{"compound": "(C8H12N2)(C2H2O4)", "space_group": "P-1", "method": "r2SCAN+rVV10", "hole mass m_h at 8 degrees from [01−1] [mₑ]": 1.8, "m* of holes at 23° from the a-axis [mₑ]": 16, "hole mass m_h at 12 degrees from [1−1−1] [mₑ]": 33}
{"compound": "rock-salt magnesium oxide (100) with a L12 CuAu3(100) overlayer", "method": "r2SCAN+rVV10", "remark": "this method failed a lab check: work of separation", "interface separation energy [J/m^2]": 0.863}
{"compound": "yttrium uranium oxide (YUO4)", "space_group": "P4/mmm, #123", "system": "+2.4% biaxial (001) strain at constant perpendicular cell length", "method": "MACE-MPA-0 (machine-learned potential)", "energy difference ΔE with respect to the unstrained lattice [meV per atom]": 22.22, "average of the two in-plane principal stresses (tension taken as positive) [GPa]": 10.95}
{"compound": "Y-Pt-Sn compound YPtSn4", "space_group": "Cmcm, #63", "method": "r2SCAN meta-GGA", "width of the photon-energy range with hyperbolic dispersion [eV]": 0.00, "average interband ε₂ between 800 and 2500 nm": 41}
{"compound": "Ca-La-Rh compound Ca3LaRh2", "space_group": "C2/m, #12", "method": "r2SCAN meta-GGA", "3d-projected local density of states at the Fermi level per eV per calcium atom": 0.38, "5d-projected local density of states at the Fermi level per eV per lanthanum atom": 0.60, "4f-projected local density of states at the Fermi level per eV per lanthanum atom": 0.055, "4d-projected local density of states at the Fermi level per eV per rhodium atom": 0.26}
{"compound": "Fe-Pd-Ni compound Fe2PdNi6", "space_group": "C2/m, #12", "system": "(001) face, 7.1-Å-thick slab", "method": "HSE06 hybrid DFT", "remark": "doubtful: it includes the strain energy of another functional's geometry", "surface energy [J/m^2]": 2.24}
{"compound": "ordered AgTe0.5SeS0.5", "space_group": "Cc, #9", "method": "r2SCAN+rVV10", "stiffness coefficient c46 [GPa]": 3.8}
{"compound": "Np-Rh-Sn compound Np2Rh2Sn", "space_group": "P4/mbm, #127", "system": "+2% axial strain in the [001] direction", "method": "r2SCAN meta-GGA", "mean atomic volume [A^3/atom]": 21.3}
{"compound": "Zr3N2", "space_group": "R-3m", "method": "revTPSS", "density of electronic states g(E) within roughly 0.2 eV on either side of the Fermi level [states/eV per atom]": 0.514}
{"compound": "Al2Te2S", "space_group": "P1, #1", "method": "DFT (PBEsol)", "v_t (polycrystal) [km s⁻¹]": 2.125, "Debye characteristic temperature from elastic data [K]": 232.8}
{"compound": "Ba6Sr2RhAu", "space_group": "Fm-3m", "method": "r2SCAN meta-GGA", "average Bader charge of Ba [e]": 0.84, "average Bader charge of Sr [e]": -0.79, "average Bader charge of Rh [e]": -2.00, "average Bader charge of Au [e]": -1.46}
{"compound": "magnesium zirconium carbide (MgZr4C3)", "space_group": "R-3m, #166", "method": "r2SCAN meta-GGA", "real part of the dielectric constant at a wavelength of 633 nm": 5.8, "ε″(633 nm)": 17}
{"compound": "manganese gallium sulfide (MnGa2S4)", "space_group": "P-42m, #111", "method": "r2SCAN meta-GGA", "theoretical energy gap [eV]": 1.81, "measured": "MnGa2S4 (I-4): band gap = 3.75 eV (single crystal, along c, spectroscopic ellipsometry)"}
{"compound": "Ni-Pd compound Ni2Pd5", "space_group": "I4/mmm, #139", "system": "(101) face, top layer a half-occupied layer of Pd, then Pd and Ni", "method": "r2SCAN meta-GGA", "surface energy [J/m^2]": 1.83}
{"compound": "strontium gold gallium germanide (SrAuGa2Ge)", "space_group": "Imm2, #44", "method": "r2SCAN meta-GGA", "n(Au 5d) per atom summed over filled states": 9.6, "Au 5d-band center vs. E_F (occupied states) [eV]": -5.25, "n(Ga 4s) per atom summed over filled states": 1.3, "Ga 4s-band center vs. E_F (occupied states) [eV]": -6.18, "n(Ga 4p) per atom summed over filled states": 2.3, "Ga 4p-band center vs. E_F (occupied states) [eV]": -3.31}
{"compound": "Ca-In compound CaIn5", "space_group": "Cmmm, #65", "method": "r2SCAN meta-GGA", "stiffness coefficient c11 [GPa]": 49.7, "stiffness coefficient c12 [GPa]": 33.3, "stiffness coefficient c13 [GPa]": 40.8, "stiffness coefficient c22 [GPa]": 62.7, "stiffness coefficient c23 [GPa]": 34.5, "stiffness coefficient c33 [GPa]": 47.7}